Computed values

Task: estimate the HSE06 result for the Pb2SeTe(001) surface (I4_1/amd, tetragonal) (9.4 Å thick film).
Answer: theoretical band gap 0.80 eV
Experimentally, bulk PbSe0.5Te0.5 (alloy, Fm-3m) has a band gap of 0.3 eV (300 K, optical gap).

Q: What does r²SCAN give for Cu2HgSnSeS3 (Cm, monoclinic)?
A: The nearest neighbours (Cu–S) is 2.29 Å, the nearest neighbours (Cu–Se) is 2.45 Å, the nearest neighbours (Sn–S) is 2.45 Å and the nearest neighbours (Hg–S) is 2.58 Å.

Q: What does HSE06 give for BaGa2SiS6 (P1, triclinic) (NM calculation)?
A: The energy of formation is -1.16 eV/atom.

Q: What does r²SCAN+rVV10 give for CsHgNpTe3 (Cmcm, orthorhombic)?
A: The sizes of spin moments (with spin-orbit coupling, Np) is 3.72 μB and the net spin moment (with spin-orbit coupling) is 3.88 μB per formula unit.

Task: estimate the r²SCAN result for Zr3PbC (Pm-3m, cubic).
Answer: net moment 0.00 μB/atom

Task: estimate the r²SCAN+rVV10 result for CsRb2Ca2Br7 (I4/mmm, tetragonal).
Answer: energy above hull 19 meV/atom, cohesive energy 3.61 eV/atom and density 3.51 g/cm³

Task: estimate the r²SCAN+U result for Mn13Fe11O32 (P-1, triclinic).
Answer: shear modulus 57 GPa and Young's modulus 153 GPa

Q: What does HISS give for the InAlSe2(010) surface (Cc, monoclinic) (8.7 Å thick film)?
A: The theoretical smallest direct gap is 2.890 eV.

Task: estimate the SevenNet-0 (machine-learned potential) result for MnIrZn4 (C2/m, monoclinic) ([100] axis strained uniaxially by +1%).
Answer: volume 13.7 Å³/atom

Task: estimate the LDA result for ScInN2 (P4/nmm, tetragonal) (remark: doubtful: it includes the strain energy of another functional's geometry).
Answer: energy of formation -1.12 eV/atom

Q: What does r²SCAN give for the CeOs4B4(100) surface (P4_2/n, tetragonal) (top layer a half layer of Ce, then Os)?
A: The tensile surface stress averaged over directions is -0.5 N/m.

Q: What does r²SCAN+U give for Ba3Sn2MoO9 (C2/m)?
A: The rms displacement along one axis at 0 K (Ba) is 0.035 Å, the rms displacement along one axis at 0 K (Sn) is 0.028 Å, the rms displacement along one axis at 0 K (Mo) is 0.029 Å and the rms displacement along one axis at 0 K (O) is 0.060 Å.

Q: What does r²SCAN give for Ti3Au2Al (P4/mmm)?
A: The mean interband ε2 from 800 to 2500 nm is 32.

Q: What does Stillinger-Weber (force field) give for CdZn5Se3S3 (R3, rhombohedral) (1/1 superlattice)?
A: The shear modulus (Hill average) is 37.34 GPa, the Young's modulus (Hill average) is 97.56 GPa, the elastic constant C11 is 137.0 GPa, the elastic constant C12 is 63.34 GPa, the elastic constant C13 is 53.60 GPa and the elastic constant C33 is 140.5 GPa.

Q: What does r²SCAN+rVV10 give for Sr2GaSbAs (P21/m)?
A: The states at the Fermi level per eV per atom of its element (Sr 4d) is 0.38, the states at the Fermi level per eV per atom of its element (Ga 4s) is 0.13, the states at the Fermi level per eV per atom of its element (Ga 4p) is 0.50, the states at the Fermi level per eV per atom of its element (Sb 5s) is 0.052, the states at the Fermi level per eV per atom of its element (Sb 5p) is 0.32 and the states at the Fermi level per eV per atom of its element (As 4s) is 0.007.

Q: What does r²SCAN give for V_Sr^{×} in Sr2CrN3 (P-1, triclinic) (Wyckoff position 2i (0.34, 0.56, 0.3), Sr-rich limit)?
A: The defect formation energy is 3.38 eV.